Simulation summary

NbSr2TlO6 (P21/c, No. 14), at 300 K
functional: DFT-r2SCAN
lattice thermal conductivity: 2.7 W/(m K)
isotopically pure lattice thermal conductivity: 2.7 W/(m K)
lattice thermal conductivity in 100 nm grains: 2.1 W/(m K)
lattice thermal diffusivity: 1.1 mm²/s
isochoric heat capacity: 2.47 MJ/(m³ K)
heat capacity weighted anharmonic linewidth percent of frequency: 4.1

HoPd3S4 (Pm-3n)
functional: DFT-r2SCAN
interband ε2 (3 eV): 9.8
interband ε2 (5 eV): 7.8

K2CuNbSe4 (Fddd)
functional: BEEF-vdW
remark: doubtful: it includes the strain energy of another functional's geometry
formation energy: -0.96 eV/atom

FeMn3KO8 (Cm, No. 8)
functional: r²SCAN+U shifted to the HSE06 gap
refractive index at 589 nm (along c): 2.49
refractive index at 589 nm (perpendicular to the bc plane): 2.57
refractive index at 589 nm (along b): 2.67

CdCuAgSiTe4 (I-4, No. 82), +2% biaxial strain in the (110) plane
functional: DFT-HSE06
lattice constant c: 12.45 Å
density: 5.574 g/cm³
mean distance to the nearest neighbour: 2.630 Å
shortest distance from Te to its first shell of neighbours: 2.546 Å
longest distance from Te to its first shell of neighbours: 2.914 Å
strain normal to the (110) plane: -1.504 %

Ac3LiNa2Sb3H3 (R32, No. 155)
functional: DFT-PBEsol
mean electron effective mass: 0.27 m_e

AgBaBSe3 (C2/m, No. 12), at 6 GPa
functional: r²SCAN+D3(BJ)-ATM
volume: 22.4 Å³/atom

Rb2K2ZnSb2 (R-3m)
functional: r²SCAN+rVV10 shifted to the HSE06 gap
refractive index at 589 nm (across c): 2.58
refractive index at 589 nm (along c): 3.60

Pr4O4Se3 (Amm2)
functional: DFT-r2SCAN
volume: 20.6 Å³/atom
experiment: volume 20.11 Å³/atom (293 K, diffraction)

Y3UO7 (Cmcm)
functional: r²SCAN+U
effective density of valence states at 300 K: 8e+20 per cm³
distance to the next valence band of its spin: 0.00 eV
distance to the valence top of the other spin: 0.91 eV

BaNiInO4 (Cc)
functional: r²SCAN+U
volume: 13.2 Å³/atom

Fe4WTi5 (P4/mmm, No. 123), at 4 GPa
functional: sX-LDA
calculated band gap: 0.00 eV